First-principles data

| crystal | space group | case | theory | result | lab value |
|---|---|---|---|---|---|
| InTe | P6₃/mmc | - | HSE06 | computed band-gap energy (incl. SOC) 0.00 eV | InTe (I4/mcm): band gap = 0.22 eV (polycrystal, optical absorption) |
| ZnSn(Sb₀.₃₇₅P₀.₆₂₅)₂ | I4̄2d | random substitutional alloy | HSE06 | computed band-gap energy (incl. SOC) 0.79 eV; computed band-gap bowing 1.72 eV; band gap bowing with SOC 1.80 eV | - |
| Ir₆TiMg₅ | Immm | - | r²SCAN | computed band-gap energy (incl. SOC) 0.00 eV | - |
| Zn₀.₉₄₃Pb₀.₀₅₇Te | F4̄3m | random substitutional alloy | HSE06 | computed band-gap energy (incl. SOC) 1.80 eV | - |
| Pd₂SbO₆ | P4₂/mnm | - | HSE06 | computed band-gap energy (incl. SOC) 0.00 eV | - |
| Ba2AuTeSe5 | Cmc21 | - | r²SCAN+rVV10 | computed band-gap energy (incl. SOC) 0.00 eV | - |
| La4ReBr5 | C2/m | - | HSE06 | computed band-gap energy (incl. SOC) 0.23 eV; computed SOC-corrected minimum direct gap 0.23 eV | - |
| IrLa₆Se₃S₂ | C2/m | - | r²SCAN+rVV10 | computed band-gap energy (incl. SOC) 0.00 eV | - |